Calculated properties

## non-crystalline iron-aluminum-tantalum (73 at.% Fe, 18 at.% Al and 9 at.% Ta)
r²SCAN results
remark: a learned potential made the glass; some cells are partly ordered
harmonic heat capacity (100 K): 0.212 J/(g K)
harmonic heat capacity (150 K): 0.288 J/(g K)
harmonic heat capacity (200 K): 0.328 J/(g K)
harmonic heat capacity (250 K): 0.351 J/(g K)
harmonic heat capacity (300 K): 0.364 J/(g K)
harmonic heat capacity (400 K): 0.379 J/(g K)

## K2CaCu2Se4 (space group C2/m)
HSE results
theoretical band gap: 0.00 eV

## Zn$_{2}$CaK$_{2}$Te$_{4}$ (space group C2/m), on the lattice of K2CaCd2Te4
r²SCAN results
mean distance to the nearest neighbour: 2.939 Å
mean distance from the Zn site to its 4 nearest neighbours: 2.733 Å

## interface between K(110) and rock salt-structured BaO(001)
r2SCAN+rVV10 with HSE06 band edges results
electron barrier: 0.34 eV

## Sr$_{2}$Si$_{3}$Al$_{5}$ (space group P$\bar{4}$m2)
GGA-PBEsol results
lowest optical phonon at the zone centre (negative if imaginary): 67.66 cm⁻¹
resistivity from phonons at 300 K (in the basal plane): 20.09 μΩ cm
resistivity from phonons at 300 K (along c): 109.5 μΩ cm
electron-phonon coupling constant λ: 0.655
electrons' mean free path at 300 K: 5.536 nm

## layered double perovskite SnCuLa$_{2}$O$_{6}$
r²SCAN results
formation energy: -2.61 eV/atom

## Ruddlesden–Popper Ti$_{2}$Sr$_{3}$O$_{7}$ (space group I4/mmm)
r²SCAN results
r2SCAN gap without the coupling: 2.35 eV
observed: band gap 3.44 eV (powder, 295 K, diffuse reflectance)

## NaCl-type LaP
HSE06 with spin–orbit coupling results
electron density of states mass: 0.45 m_e
effective density of conduction states at 300 K: 7.6e+18 per cm³
hole mass: 0.33 m_e
hole density of states mass: 0.54 m_e
effective density of valence states at 300 K: 9.9e+18 per cm³

## Sn3SeS3 (space group P21/m), holes
HSE06 with spin–orbit coupling results
highest power factor over relaxation time (300 K): 5.3 ×10¹⁰ W/(m K² s)
highest power factor over relaxation time (600 K): 9.1 ×10¹⁰ W/(m K² s)
highest power factor over relaxation time (900 K): 11 ×10¹⁰ W/(m K² s)

## Sr3Sc2Bi4 (space group C2/m)
r2SCAN+rVV10 shifted to the HSE06 gap results
theoretical onset above band gap: 0.15 eV
onset of direct absorption at 10 per μm: 1.31 eV
direct absorption at 589 nm: 29 per μm
efficiency of an ideal solar cell 0.5 μm thick by direct absorption: 25.0 %

## C$_{32}$H$_{32}$N$_{2}$O$_{4}$Zn (space group C2)
HSE results
theoretical band gap: 2.92 eV

## Th8Tc3Te4S (space group R-3m), neutral S vacancy, S-rich
r2SCAN+rVV10 results
unrelaxed formation energy: 4.71 eV
change of net moment: 0.0 μB